Computed values

* Ti2ScB6 (space group R-3m): DFT-PBEsol mean linear thermal expansivity at 300 K 4.966 ppm/°C, Grüneisen parameter at 300 K 1.262, Cp at 300 K 135.99 J/(mol K), entropy at 298.15 K 86.580 J/(mol K)
* B2 TiRu (space group Pm-3m): PET-OMAD-S (machine-learned potential) mean linear thermal expansivity at 300 K 7.760 ppm/°C, Grüneisen parameter at 300 K 1.787, Cp at 300 K 46.16 J/(mol K), entropy at 298.15 K 53.68 J/(mol K)
* NaI (space group Fm-3m): DFT-PBEsol mean linear thermal expansivity at 300 K 41.02 ppm/°C, Grüneisen parameter at 300 K 1.741, Cp at 300 K 52.08 J/(mol K), entropy at 298.15 K 97.18 J/(mol K); vs lab value: linear thermal expansion coefficient = 48 10⁻⁶/K (NaCl type), Grüneisen parameter = 1.66 (NaCl structure, 298 K, thermal expansion data), heat capacity = 52.1 J/(mol K) (298.15 K, evaluated compilation), standard entropy = 98.53 J/(mol K) (298 K)
* FeNbAs (space group F-43m): DFT-PBEsol mean linear thermal expansivity at 300 K 6.394 ppm/°C, Grüneisen parameter at 300 K 1.606, Cp at 300 K 67.86 J/(mol K), entropy at 298.15 K 75.03 J/(mol K)
* CuAu-ordered In0.5Ga0.5Sb: PET-OMAD-S (machine-learned potential) mean linear thermal expansivity at 300 K 3.221 ppm/°C, Grüneisen parameter at 300 K 0.332, Cp at 300 K 48.10 J/(mol K), entropy at 298.15 K 83.68 J/(mol K)
* MgZn3O4 (space group Pm-3m): PET-OMAD-S (machine-learned potential) mean linear thermal expansivity at 300 K 16.34 ppm/°C, Grüneisen parameter at 300 K 2.374, Cp at 300 K 173.12 J/(mol K), entropy at 298.15 K 170.80 J/(mol K)
* B1 zirconium carbide (ZrC): DFT-PBEsol mean linear thermal expansivity at 300 K 5.400 ppm/°C, Grüneisen parameter at 300 K 1.562, Cp at 300 K 37.94 J/(mol K), entropy at 298.15 K 33.06 J/(mol K); vs lab value: linear thermal expansion coefficient = 6.73 10⁻⁶/K (B1), heat capacity = 38 J/(mol K), standard entropy = 33.32 J/(mol K) (298 K)
* calcium fluoride (CaF2) (space group Fm-3m): DFT-PBEsol mean linear thermal expansivity at 300 K 18.25 ppm/°C, Grüneisen parameter at 300 K 1.759, Cp at 300 K 67.53 J/(mol K), entropy at 298.15 K 68.82 J/(mol K); vs lab value: linear thermal expansion coefficient = 18.85 10⁻⁶/K (fluorite), Grüneisen parameter = 1.83 (298 K), heat capacity = 67.03 J/(mol K), standard entropy = 68.87 J/(mol K)
* half-Heusler niobium iron antimonide (NbFeSb): DFT-PBEsol mean linear thermal expansivity at 300 K 6.549 ppm/°C, Grüneisen parameter at 300 K 1.624, Cp at 300 K 69.12 J/(mol K), entropy at 298.15 K 83.19 J/(mol K); vs lab value: linear thermal expansion coefficient = 8 10⁻⁶/K (powder, 300 to 1073 K, high-temperature XRD in He)
* hawleyite (cadmium sulfide) (CdS): DFT-PBEsol mean linear thermal expansivity at 300 K 3.612 ppm/°C, Grüneisen parameter at 300 K 0.433, Cp at 300 K 46.32 J/(mol K), entropy at 298.15 K 72.66 J/(mol K); vs lab value: CdS (P63mc): Grüneisen parameter = 0.61 (298 K), heat capacity = 47.6 J/(mol K) (300 K); CdS (hexagonal, P63mc): linear thermal expansion coefficient = 4 10⁻⁶/K (300 K); CdS (wurtzite, P63mc): standard entropy = 71 J/(mol K) (298 K)
* HfTi3Ni4Sn4 (space group P-43m): PET-OMAD-S (machine-learned potential) mean linear thermal expansivity at 300 K 9.199 ppm/°C, Grüneisen parameter at 300 K 1.594, Cp at 300 K 282.4 J/(mol K), entropy at 298.15 K 365.6 J/(mol K)
* lithium hexafluoroarsenate (LiAsF6) (space group R-3): DFT-PBEsol (remark: doubtful) mean linear thermal expansivity at 300 K 53.13 ppm/°C, linear thermal expansion coefficient perpendicular to the c axis at 300 K 67.24 ppm/°C, linear thermal expansion coefficient parallel to the c axis at 300 K 24.90 ppm/°C, Grüneisen parameter at 300 K 0.979, Cp at 300 K 164.16 J/(mol K), entropy at 298.15 K 178.72 J/(mol K); vs lab value: heat capacity = 162.5 J/(mol K) (298.15 K, adiabatic calorimetry), standard entropy = 173.4 J/(mol K) (298.15 K, adiabatic calorimetry)
* bcc tantalum (Ta): PET-OMAD-S (machine-learned potential) mean linear thermal expansivity at 300 K 7.894 ppm/°C, Grüneisen parameter at 300 K 1.836, Cp at 300 K 24.65 J/(mol K), entropy at 298.15 K 43.34 J/(mol K); vs lab value: linear thermal expansion coefficient = 6.6 10⁻⁶/K (bcc), Grüneisen parameter = 1.75 (bcc), heat capacity = 25.7 J/(mol K) (at STP), standard entropy = 41.51 J/(mol K) (bcc, 298 K)
* W3Nb (space group Fm-3m): DFT-PBEsol mean linear thermal expansivity at 300 K 4.500 ppm/°C, Grüneisen parameter at 300 K 1.595, Cp at 300 K 95.48 J/(mol K), entropy at 298.15 K 125.20 J/(mol K)
* InB3P4 (space group P-43m): PET-OMAD-S (machine-learned potential) mean linear thermal expansivity at 300 K 3.005 ppm/°C, Grüneisen parameter at 300 K 0.548, Cp at 300 K 145.68 J/(mol K), entropy at 298.15 K 133.60 J/(mol K)
* aluminum nitride (AlN) (space group Fm-3m): PET-OMAD-S (machine-learned potential) mean linear thermal expansivity at 300 K 7.733 ppm/°C, Grüneisen parameter at 300 K 1.826, Cp at 300 K 32.74 J/(mol K), entropy at 298.15 K 20.84 J/(mol K); vs lab value: AlN (P63mc): linear thermal expansion coefficient = 4.6 10⁻⁶/K (98% AlN ceramic), heat capacity = 30.2 J/(mol K) (ceramic, 300 K), standard entropy = 20.17 J/(mol K) (298.15 K)